{"formula": "TiFe", "sg": "Pm-3m", "xc": "r2SCAN", "EPC constant λ": 0.10, "percentage of the electron-phonon coupling constant λ from the three lowest branches [%]": 47, "superconducting critical temperature Tc [K]": 0.00, "anisotropic superconducting transition temperature [K]": 0.00, "γ (with electron-phonon mass enhancement) [mJ/(K² mol of formula units)]": 0.97, "density of states at the Fermi level for both spins [per eV per atom]": 0.19, "lab value": "Sommerfeld coefficient = 0.18 mJ/(mol K²) (CsCl type, annealed)"}
{"formula": "hexagonal YbCuAl", "sg": "P6̄2m", "xc": "r2SCAN", "EPC constant λ": 0.24, "percentage of the electron-phonon coupling constant λ from the three lowest branches [%]": 21, "superconducting critical temperature Tc [K]": 0.00, "anisotropic superconducting transition temperature [K]": 0.00, "γ (with electron-phonon mass enhancement) [mJ/(K² mol of formula units)]": 8.6, "density of states at the Fermi level for both spins [per eV per atom]": 0.98, "lab value": "Sommerfeld coefficient = 255 mJ/(mol K²) (Fe2P type)"}
{"formula": "LaAuAl3", "sg": "I4mm", "xc": "r2SCAN", "EPC constant λ": 0.22, "percentage of the electron-phonon coupling constant λ from the three lowest branches [%]": 31, "superconducting critical temperature Tc [K]": 0.00, "anisotropic superconducting transition temperature [K]": 0.00, "γ (with electron-phonon mass enhancement) [mJ/(K² mol of formula units)]": 3.4, "density of states at the Fermi level for both spins [per eV per atom]": 0.24, "lab value": "Sommerfeld coefficient = 3.24 mJ/(mol K²) (from the heat capacity, on a polycrystal)"}
{"formula": "palladium cobaltate delafossite", "xc": "r2SCAN", "EPC constant λ": 0.06, "percentage of the electron-phonon coupling constant λ from the three lowest branches [%]": 89, "superconducting critical temperature Tc [K]": 0.00, "anisotropic superconducting transition temperature [K]": 0.00, "γ (with electron-phonon mass enhancement) [mJ/(K² mol of formula units)]": 1.2, "density of states at the Fermi level for both spins [per eV per atom]": 0.12, "lab value": "Sommerfeld coefficient = 1.28 mJ/(mol K²)"}
{"formula": "orthorhombic diniobium carbide (Nb₂C)", "sg": "Pnma", "xc": "r2SCAN", "EPC constant λ": 0.17, "percentage of the electron-phonon coupling constant λ from the three lowest branches [%]": 20, "superconducting critical temperature Tc [K]": 0.00, "anisotropic superconducting transition temperature [K]": 0.00, "γ (with electron-phonon mass enhancement) [mJ/(K² mol of formula units)]": 1.6, "density of states at the Fermi level for both spins [per eV per atom]": 0.20, "lab value": "NbC0.5 (alloy, orthorhombic): Sommerfeld coefficient = 0.839 mJ/(mol K²)"}
{"formula": "cubic BaPtP", "sg": "P2₁3", "xc": "r2SCAN", "EPC constant λ": 0.32, "percentage of the electron-phonon coupling constant λ from the three lowest branches [%]": 9, "superconducting critical temperature Tc [K]": 0.00, "anisotropic superconducting transition temperature [K]": 0.00, "γ (with electron-phonon mass enhancement) [mJ/(K² mol of formula units)]": 2.6, "density of states at the Fermi level for both spins [per eV per atom]": 0.28, "lab value": "Sommerfeld coefficient = 2.7 mJ/(mol K²) (from 2.0 to 3.2 K, from the heat capacity, on a polycrystal)"}
{"formula": "hafnium indium carbide MAX phase", "xc": "PBEsol with spin–orbit coupling", "EPC constant λ": 0.16, "percentage of the electron-phonon coupling constant λ from the three lowest branches [%]": 15, "superconducting critical temperature Tc [K]": 0.00, "anisotropic superconducting transition temperature [K]": 0.00, "γ (with electron-phonon mass enhancement) [mJ/(K² mol of formula units)]": 2.7, "density of states at the Fermi level for both spins [per eV per atom]": 0.25, "lab value": "Sommerfeld coefficient = 3.4 mJ/(mol K²) (211 MAX phase, low-temperature heat capacity)"}
{"formula": "fluorite-type LuH2", "sg": "Fm-3m", "xc": "r2SCAN", "EPC constant λ": 0.32, "percentage of the electron-phonon coupling constant λ from the three lowest branches [%]": 75, "superconducting critical temperature Tc [K]": 0.00, "anisotropic superconducting transition temperature [K]": 0.00, "γ (with electron-phonon mass enhancement) [mJ/(K² mol of formula units)]": 1.7, "density of states at the Fermi level for both spins [per eV per atom]": 0.18, "lab value": "Sommerfeld coefficient = 2.1 mJ/(mol K²) (with about 5% of lutetium metal in the powder, below 7 K, from the heat capacity, on cold-pressed powders)"}
{"formula": "palladosilicide (palladium silicide)", "xc": "r2SCAN", "EPC constant λ": 0.36, "percentage of the electron-phonon coupling constant λ from the three lowest branches [%]": 50, "superconducting critical temperature Tc [K]": 0.00, "anisotropic superconducting transition temperature [K]": 0.00, "γ (with electron-phonon mass enhancement) [mJ/(K² mol of formula units)]": 1.8, "density of states at the Fermi level for both spins [per eV per atom]": 0.19, "lab value": "Sommerfeld coefficient = 1.659 mJ/(mol K²) (low-temperature specific heat)"}
{"formula": "orthorhombic nickel monosilicide (NiSi)", "sg": "Pmmn", "xc": "r2SCAN", "EPC constant λ": 0.21, "percentage of the electron-phonon coupling constant λ from the three lowest branches [%]": 49, "superconducting critical temperature Tc [K]": 0.00, "anisotropic superconducting transition temperature [K]": 0.00, "γ (with electron-phonon mass enhancement) [mJ/(K² mol of formula units)]": 1.4, "density of states at the Fermi level for both spins [per eV per atom]": 0.25, "lab value": "NiSi (Pnma): Sommerfeld coefficient = 1.73 mJ/(mol K²)"}
{"formula": "cubic tungsten (W)", "sg": "Im3̄m", "xc": "PBEsol with spin–orbit coupling", "EPC constant λ": 0.24, "superconducting critical temperature Tc [K]": 0.00, "anisotropic superconducting transition temperature [K]": 0.00, "γ (with electron-phonon mass enhancement) [mJ/(K² mol of formula units)]": 1.1, "density of states at the Fermi level for both spins [per eV per atom]": 0.38, "intraband plasma frequency Ωp [eV]": 7.0, "lab value": "electron–phonon coupling constant = 0.26 (femtosecond pump-probe reflectivity), superconducting temperature = 0.016 K, Sommerfeld coefficient = 0.9 mJ/(mol K²) (bcc), plasma energy = 6.4 eV"}
{"formula": "B11 TiCu", "xc": "r2SCAN", "EPC constant λ": 0.31, "percentage of the electron-phonon coupling constant λ from the three lowest branches [%]": 36, "superconducting critical temperature Tc [K]": 0.00, "anisotropic superconducting transition temperature [K]": 0.00, "γ (with electron-phonon mass enhancement) [mJ/(K² mol of formula units)]": 3.7, "density of states at the Fermi level for both spins [per eV per atom]": 0.60, "lab value": "Cu0.5Ti0.5 (alloy, amorphous): Sommerfeld coefficient = 4.24 mJ/(mol K²) (melt-spun ribbon, pulse calorimetry)"}